{"compound": "La2CdGe3", "space_group": "Fmmm", "method": "r2SCAN", "cell volume per atom [Å³ per atom]": 24.6}
{"compound": "cubic DyCu₄Ag", "space_group": "F-43m", "method": "r2SCAN", "cell volume per atom [Å³ per atom]": 14.7}
{"compound": "C2N2S2Se", "space_group": "Pnma", "system": "at 1 GPa", "method": "PET-OMat-S+D3(BJ) (machine-learned potential)", "cell volume per atom [Å³ per atom]": 17.8, "experiment": "C2N2S2Se (Pnma) at ambient pressure: volume 20.37 Å³/atom (diffraction)"}
{"compound": "orthorhombic NiPdIn₂", "space_group": "Pmmm", "system": "ordered variant in P4/mmm", "method": "PBEsol", "cell volume per atom [Å³ per atom]": 16.1}
{"compound": "tetragonal ordered CaAg₂In₀.₅Al₁.₅", "space_group": "P-4m2", "method": "r2SCAN", "cell volume per atom [Å³ per atom]": 21.5}
{"compound": "tetragonal Ba₅Sb₂OS", "space_group": "P4/mmm", "method": "HSE06", "cell volume per atom [Å³ per atom]": 36.5}
{"compound": "tetragonal PtGaCrO₆", "space_group": "P4₂nm", "method": "r2SCAN", "cell volume per atom [Å³ per atom]": 10.0}
{"compound": "PdPtCu4Zn6", "space_group": "I4/mmm", "method": "r2SCAN", "cell volume per atom [Å³ per atom]": 13.0}
{"compound": "PdSe₁₋ₓSₓ (x = 0.25)", "space_group": "P4₂/m", "system": "configurationally random alloy", "method": "r2SCAN", "cell volume per atom [Å³ per atom]": 19.4}
{"compound": "tetragonal YScIn₂N₄", "space_group": "P4/mmm", "method": "rSCAN", "cell volume per atom [Å³ per atom]": 12.9}
{"compound": "tetragonal Zn₃AlO₄", "space_group": "I-42m", "method": "SG4", "cell volume per atom [Å³ per atom]": 11.8}
{"compound": "SiSn", "space_group": "P-3m1", "system": "-1% uniaxial strain along [11-20]", "method": "r2SCAN", "cell volume per atom [Å³ per atom]": 27.0}
{"compound": "cubic Ni₅CoS₈", "space_group": "F-43m", "method": "r2SCAN", "cell volume per atom [Å³ per atom]": 15.1}
{"compound": "Y3SnS2", "space_group": "Immm", "method": "r2SCAN", "cell volume per atom [Å³ per atom]": 24.3}
{"compound": "B2 ruthenium monoaluminide", "space_group": "Pm-3m", "method": "r2SCAN", "cell volume per atom [Å³ per atom]": 13.3, "experiment": "volume 13.39 Å³/atom (diffraction)"}
{"compound": "orthorhombic zirconium orthogermanate (ZrGeO₄)", "space_group": "C222₁", "method": "PBEsol", "cell volume per atom [Å³ per atom]": 25.6, "experiment": "ZrGeO4 (I41/a): volume 10.41 Å³/atom (diffraction)"}
{"compound": "monoclinic Sr₅MgO₆", "space_group": "C2/m", "method": "PET-MAD-S 1.6+D3(BJ) (machine-learned potential)", "cell volume per atom [Å³ per atom]": 15.7}
{"compound": "monoclinic Ga₃BN₄", "space_group": "Cm", "method": "r²SCANh", "cell volume per atom [Å³ per atom]": 9.9}
{"compound": "rock-salt praseodymium monobismuthide", "method": "r²SCAN+rVV10", "cell volume per atom [Å³ per atom]": 34.7}
{"compound": "tetragonal LaBiO₂S", "space_group": "I4mm", "method": "LDA", "cell volume per atom [Å³ per atom]": 17.6}
{"compound": "monoclinic ordered Ba₀.₅Ca₀.₅CO₃", "space_group": "C2/c", "method": "r2SCAN", "cell volume per atom [Å³ per atom]": 13.5, "experiment": "Ba0.5Ca0.5CO3 (P21): volume 13.45 Å³/atom (diffraction)"}
{"compound": "ScGaAl2N4", "space_group": "P3m1", "method": "PBEsol", "cell volume per atom [Å³ per atom]": 11.6}
{"compound": "orthorhombic CuZnGa₂", "space_group": "Cmcm", "method": "HISS", "cell volume per atom [Å³ per atom]": 15.6}
{"compound": "tetragonal ordered Mg₀.₂₅Cd₀.₂₅Hg₀.₅Te₀.₁₂₅Se₀.₈₇₅", "space_group": "I4mm", "method": "PBEsol", "cell volume per atom [Å³ per atom]": 22.9}